Calculated properties

Compound, Symmetry, Case, Functional, Remark, Result, lab value
Mn5SiB2, I4/mcm, -, "r²SCAN+DMFT at 600 K with a fixed double counting, paramagnetic", -, paramagnet's gap by DMFT 0.0 eV; largest instantaneous local moment along one axis by DMFT 2.23 μB; lasting local moment by DMFT 1.28 μB, "band gap = 0 eV (metallic, no gap)"
Fe2NiSn3, Cmmm, "double counting: fixed, bands: pbesol, kelvin: 600", "PBEsol+DMFT at 600 K with a fixed double counting, paramagnetic", -, "paramagnet's gap by DMFT 0.0 eV; mass enhancement by DMFT 3.36; electronic heat capacity coefficient γ by DMFT, per formula unit 99.3 mJ/(mol K²); paramagnet's largest lasting local moment along one axis by DMFT 1.34 μB; largest instantaneous local moment along one axis by DMFT 2.10 μB", -
Tb3Ni6Sn5, Immm, -, "r²SCAN+DMFT at 600 K with a fixed double counting, paramagnetic", 4f levels left out; 4f moments left out, paramagnet's gap by DMFT 0.0 eV; mass enhancement by DMFT 1.22; instantaneous local moment by DMFT 0.978 μB; lasting local moment by DMFT 0.11 μB, -
HfMnP, Pnma, -, "PBEsol+DMFT at 600 K with a fixed double counting, paramagnetic", -, paramagnet's gap by DMFT 0.0 eV; largest instantaneous local moment along one axis by DMFT 2.50 μB; paramagnet's largest lasting local moment along one axis by DMFT 1.76 μB, -
Mg2Ru2O7, I4122, "double counting: fixed, bands: pbesol, kelvin: 600", "PBEsol+DMFT at 600 K with a fixed double counting, paramagnetic", -, "paramagnet's gap by DMFT 0.0 eV; mass enhancement by DMFT 1.57; electronic heat capacity coefficient γ by DMFT, per formula unit 26.9 mJ/(mol K²); paramagnet's largest lasting local moment along one axis by DMFT 0.66 μB; largest instantaneous local moment along one axis by DMFT 1.82 μB", -
YNiO3, Pnma, "double counting: following, bands: pbesol, kelvin: 600", "PBEsol+DMFT at 600 K, paramagnetic", -, paramagnet's gap by DMFT 0.9 eV; paramagnet's largest lasting local moment along one axis by DMFT 1.58 μB; largest instantaneous local moment along one axis by DMFT 1.74 μB, -
NaBaV2O5, P4/mmm, "double counting: following, bands: pbesol, kelvin: 600", "PBEsol+DMFT at 600 K, paramagnetic", -, "paramagnet's gap by DMFT 0.0 eV; mass enhancement by DMFT 2.18; electronic heat capacity coefficient γ by DMFT, per formula unit 28.9 mJ/(mol K²); paramagnet's largest lasting local moment along one axis by DMFT 0.91 μB; largest instantaneous local moment along one axis by DMFT 1.77 μB", -
HfNb2C2, R-3m, "double counting: fixed, bands: pbesol, kelvin: 600", "PBEsol+DMFT at 600 K with a fixed double counting, paramagnetic", -, "paramagnet's gap by DMFT 0.0 eV; mass enhancement by DMFT 1.06; electronic heat capacity coefficient γ by DMFT, per formula unit 3.4 mJ/(mol K²); paramagnet's largest lasting local moment along one axis by DMFT 0.05 μB; largest instantaneous local moment along one axis by DMFT 1.67 μB", -
Nb6Mn6ZnGaSi4, P-62m, "double counting: fixed, bands: r2scan, kelvin: 600", "r²SCAN+DMFT at 600 K with a fixed double counting, paramagnetic", -, paramagnet's gap by DMFT 0.0 eV; paramagnet's largest lasting local moment along one axis by DMFT 0.99 μB; largest instantaneous local moment along one axis by DMFT 2.27 μB, -
Fe7Co, Im-3m, -, "PBEsol+DMFT at 600 K with a fixed double counting, paramagnetic", -, paramagnet's gap by DMFT 0.0 eV; largest instantaneous local moment along one axis by DMFT 2.48 μB; paramagnet's largest lasting local moment along one axis by DMFT 2.04 μB, -
cubic BaNbO3, -, "u: 3.6, j: 0.48, double counting: following, bands: pbesol, kelvin: 600", "PBEsol+DMFT at 600 K with U = 3.6 eV and J = 0.48 eV, paramagnetic", -, "paramagnet's gap by DMFT 0.0 eV; mass enhancement by DMFT 1.27; electronic heat capacity coefficient γ by DMFT, per formula unit 4.5 mJ/(mol K²); paramagnet's largest lasting local moment along one axis by DMFT 0.18 μB; largest instantaneous local moment along one axis by DMFT 1.49 μB", -
V11MnGa6N6, P31m, "double counting: fixed, bands: r2scan, kelvin: 600", "r²SCAN+DMFT at 600 K with a fixed double counting, paramagnetic", -, paramagnet's gap by DMFT 0.0 eV; paramagnet's largest lasting local moment along one axis by DMFT 2.46 μB; largest instantaneous local moment along one axis by DMFT 2.98 μB, -
TiMnGe, P-62m, "double counting: fixed, bands: r2scan, kelvin: 600", "r²SCAN+DMFT at 600 K with a fixed double counting, paramagnetic", -, paramagnet's gap by DMFT 0.0 eV; paramagnet's largest lasting local moment along one axis by DMFT 1.33 μB; largest instantaneous local moment along one axis by DMFT 2.37 μB, -
ZrCoGe2, P4/nmm, -, "r²SCAN+DMFT at 600 K with a fixed double counting, paramagnetic", -, "paramagnet's gap by DMFT 0.0 eV; mass enhancement by DMFT 1.21; electronic heat capacity coefficient γ by DMFT, per formula unit 5.2 mJ/(mol K²); largest instantaneous local moment along one axis by DMFT 1.41 μB; paramagnet's largest lasting local moment along one axis by DMFT 0.16 μB", -
Mg2Co5B4, Fmmm, -, "r²SCAN+DMFT at 600 K with a fixed double counting, paramagnetic", -, paramagnet's gap by DMFT 0.0 eV, -
TiTaSi, I4/mmm, "double counting: fixed, bands: r2scan, kelvin: 600", "r²SCAN+DMFT at 600 K with a fixed double counting, paramagnetic", -, paramagnet's gap by DMFT 0.0 eV; mass enhancement by DMFT 1.19; lasting local moment by DMFT 0.18 μB; instantaneous local moment by DMFT 1.628 μB, -